* InLiSe$_2$ (space group No. 166): G0W0 with the Wannier-Mott model (from r2SCAN) (remark: estimated for the indirect exciton, with the direct one at 2.21 eV, and with the binding by the Wannier-Mott model) calculated optical band gap (G0W0-BSE) 1.93 eV; vs observed: InLiSe2 (Pna21): band gap 2.83 eV (298 K)
* CoAl3O6 (space group R3): G0W0 with the Bethe-Salpeter equation (from r2SCAN) calculated optical band gap (G0W0-BSE) 1.22 eV, lowest zero-momentum exciton energy E$_X$ (G0W0/BSE) 1.23 eV, S$_1$ exciton binding energy on the G₀W₀ band structure 2.86 eV
* InBiBa$_2$S$_5$ (space group No. 36): G0W0 with the Wannier-Mott model (from r2SCAN) (remark: estimated for the indirect exciton, with the direct one at 2.98 eV, and with the binding by the Wannier-Mott model) calculated optical band gap (G0W0-BSE) 2.53 eV; vs observed: band gap 1.55 eV (UV-vis-NIR optical absorption)
* HfSnO4 (space group P2/c): G0W0 with the Bethe-Salpeter equation (from r2SCAN) calculated optical band gap (G0W0-BSE) 5.28 eV, lowest zero-momentum exciton energy E$_X$ (G0W0/BSE) 5.34 eV, calculated exciton binding energy included in the optical gap 0.38 eV